With PBEsol+DMFT, we obtain for Ti2TaAl3 in Cmmm (-3.6% axial strain in the [100] direction) a Sommerfeld coefficient γ of 10.992 mJ/(mol K²).
Calculations on Mg3In4Ga2 in C2/c with r²SCAN yield an energy above the convex hull of 75 meV atom⁻¹, a cohesion energy of 2.32 eV/atom, a DOS at EF of 0.38 per eV per atom, a band-structure Sommerfeld coefficient γ_band of 8.10 mJ/(mol K²) and a density ρ of 5.51 g/cm³.
In the lab, TiSi2 (Cmcm) shows a band gap of 0 eV (C49, metallic, no gap). In the lab, TiSi2 (face-centred orthorhombic, Fddd) shows a Sommerfeld coefficient of 3.36 mJ/(mol K²) (single crystal, low-temperature heat capacity). With r²SCAN+DMFT at 600 K with a fixed double counting, paramagnetic, we obtain for C49 TiSi2 in Cmcm a DMFT bandgap Eg in the PM phase of 0.0 eV, a DMFT mass enhancement 1/Z of 1.11, a γ_DMFT per f.u. of 1.7 mJ/(mol K²), a largest instantaneous local magnetic moment along one axis from DMFT of 1.62 Bohr magnetons and a maximum single-axis long-lived local moment of the paramagnetic phase from DMFT of 0.05 Bohr magnetons.
As measured, Sm2Zr2O7 (Fd-3m) has a heat capacity of 236.2 J/(mol K) (298.15 K, adiabatic calorimetry). Calculations on samarium zirconate (Sm2Zr2O7) in Fd-3m with r²SCAN yield a constant-volume heat capacity at 50 K of 43 J/(mol K), a constant-volume heat capacity at 100 K of 101 J/(mol K), a constant-volume heat capacity at 200 K of 179 J/(mol K), a constant-volume heat capacity at 298 K of 219 J/(mol K), a constant-volume heat capacity at 600 K of 257 J/(mol K) and a constant-volume heat capacity at 1000 K of 268 J/(mol K).